monoclinic tantalum(IV) selenide (TaSe2) (P21/c, #14) | DFT (PBEsol) | calculated band gap: 0.00 eV; vs experimental value: TaSe2 (2H, P63/mmc): band gap 0 eV (a metal, no gap)
hexagonal Ba3IrO9RuYb (P63mc, #186) | r2SCAN meta-GGA | calculated band gap: 0.21 eV
orthorhombic rubidium rhodium selenide Rb2RhSe2 (Immm, #71) | HSE06 hybrid DFT | calculated band gap: 1.36 eV
Sr16Ni15CoO48 (Cm) | r²SCAN+U | calculated band gap: 1.78 eV
LaY5Sb6 (C2/m), +4.5% shear strain between [100] and [010] | AM05 | calculated band gap: 0.00 eV
tetragonal O6SeY2 (I41/acd, #142) | HSE06 hybrid DFT | calculated band gap: 4.75 eV
trigonal sodium osmium fluoride Na2OsF6 (P-31m, #162) | HSE06 hybrid DFT | calculated band gap: 2.29 eV
C4H5IN2O (P-1), at 2 GPa | GLLB-SC | calculated band gap: 5.08 eV
orthorhombic MgPbSeTe (Pmn21, #31) | LC-ωPBE | calculated band gap: 5.77 eV
Sn4SiSe6 (Cc) | HSE06 hybrid DFT | calculated band gap: 1.53 eV
HP1-silicon(IV) sulfide, -3.6% strain along [001], no Poisson relaxation | PBEsol0 | calculated band gap: 4.82 eV
rhombohedral Pb2STe (R3m, #160) | HSE06 hybrid DFT | calculated band gap: 1.46 eV
monoclinic cesium copper magnesium bromide Cs2Cu2MgBr6 (C2/m, #12) | HSE06 hybrid DFT | calculated band gap: 2.78 eV
monoclinic sodium indium chromium sulfide Na2InCrS4 (P2/m, #10) | r2SCAN meta-GGA | calculated band gap: 1.75 eV
pyrochlore Y2Hf2O7 (Fd-3m) | r2SCAN meta-GGA | calculated band gap: 3.90 eV
tetragonal aluminum nickel phosphide AlNiP (I4/mmm, #139) | HSE06 hybrid DFT | calculated band gap: 0.00 eV
tetragonal Cs3F6PTe (P4/mbm, #127) | HSE06 hybrid DFT | calculated band gap: 2.44 eV
orthorhombic lead zirconium sulfide Pb2ZrS4 (Pbam, #55) | DD-r²SCANH with spin-orbit coupling | calculated band gap: 1.85 eV
monoclinic Ca2CoO6Po (P21/c, #14) | HSE06 hybrid DFT | calculated band gap: 1.51 eV
AgAlTe2 (P42/m) | r²SCAN0 | calculated band gap: 3.60 eV; vs experimental value: AgAlTe2 (I-42d): band gap 2.3 eV
orthorhombic dicalcium lead tetraoxide (Ca2PbO4) (Pbam, #55) | DD-r²SCANH with spin-orbit coupling | calculated band gap: 3.58 eV; vs experimental value: band gap 2.94 eV (orthorhombic, powder)
orthorhombic intermetallic SrAuBi2 (Cmcm, #63) | r²SCAN+rVV10 | calculated band gap: 0.00 eV
orthorhombic beryllium indium oxide BeIn2O4 (Pnma, #62) | r2SCAN meta-GGA | calculated band gap: 2.59 eV
Mn3O4 (I41/amd), on the r2SCAN+U structure | PBEsol with its own U and V | calculated band gap: 1.99 eV